{"compound": "inverse spinel MgGa2O4", "space_group": "Imma", "method": "DFT (r2SCAN)", "band gap pressure coefficient [meV/GPa]": 42.9, "calculated volume deformation potential of the band gap a_V [eV]": -8.43, "calculated direct band gap deformation potential ∂E_g,dir/∂ln V [eV]": -8.42, "incompressibility K [GPa]": 197, "lab value": "MgGa2O4 (spinel, Fd-3m): bulk modulus = 192 GPa (derived from measured elastic constants)"}
{"compound": "intermetallic TaV2Ga2", "space_group": "P4/mbm", "method": "DFT (r2SCAN)", "Drude plasma energy ħΩ_p [eV]": 2.97, "square root of the mean-square Fermi velocity [×10⁵ m/s]": 3.62, "product of resistivity and mean free path [×10⁻¹⁶ Ω m²]": 20.7, "lowest Drude plasma frequency [eV]": 2.19, "largest intraband plasma frequency [eV]": 4.10, "electrical resistivity times electron mean free path (ρ·λ) for transport along the best axis [×10⁻¹⁶ Ω m²]": 10.9}
{"compound": "CsO8P2V", "space_group": "C2/m", "method": "DFT (r2SCAN)", "electron effective mass m* [m_e]": 1.80}
{"compound": "intermetallic HfIr2Pt", "space_group": "P4/mmm", "method": "DFT (r2SCAN)", "asymmetry parameter of the electric field gradient at Hf": 0.00}
{"compound": "intermetallic RuAl2", "space_group": "Pnma", "method": "PET-OMAD-S (machine-learned potential)", "Θ_D (elastic) [K]": 540.9, "lab value": "RuAl2 (orthorhombic TiSi2 type, Fddd): Debye temperature = 520 K (ceramic, from elastic constants, ultrasonic pulse echo)"}
{"compound": "copper gallium silicide (Cu7GaSi2)", "space_group": "I4/mmm", "method": "DFT (r2SCAN)", "Drude plasma energy ħΩ_p [eV]": 7.12, "square root of the mean-square Fermi velocity [×10⁵ m/s]": 9.63, "product of resistivity and mean free path [×10⁻¹⁶ Ω m²]": 9.72, "lowest Drude plasma frequency [eV]": 4.80, "largest intraband plasma frequency [eV]": 8.04, "electrical resistivity times electron mean free path (ρ·λ) for transport along the best axis [×10⁻¹⁶ Ω m²]": 7.66}
{"compound": "CuFeCrO4", "space_group": "P4122", "method": "r²SCAN+U", "number of electrons in occupied 2p states per O atom": 5.1, "oxygen 2p band centre (filled states only, valence band top at zero) [eV]": -3.58}
{"compound": "InGa6P5As2", "space_group": "R3m", "system": "-1.5% uniaxial strain along [11-20]", "method": "DFT (r2SCAN)", "mean atomic volume [Å³ per atom]": 21.5}
{"compound": "C2H7N", "space_group": "P21/c", "method": "r²SCAN+rVV10", "remark": "elastically unstable", "C44 [GPa]": 8.4, "C55 [GPa]": 7.5, "C66 [GPa]": 0.9, "C15 [GPa]": 0.6, "C25 [GPa]": -4.3, "C35 [GPa]": 0.5}
{"compound": "indium telluride (In7Te)", "space_group": "Fm-3m", "method": "vdW-DF3-opt1", "mean atomic volume [Å³ per atom]": 27.3}
{"compound": "CsSi2BO6", "space_group": "I41/acd", "method": "hybrid DFT (HSE06)", "calculated bandgap energy [eV]": 7.17}
{"compound": "aluminum niobate (AlNbO4)", "space_group": "P2/c", "method": "PET-OMAD-S (machine-learned potential)", "remark": "without LO-TO splitting", "highest phonon wavenumber at q = 0 (without LO–TO splitting) [cm^-1]": 820}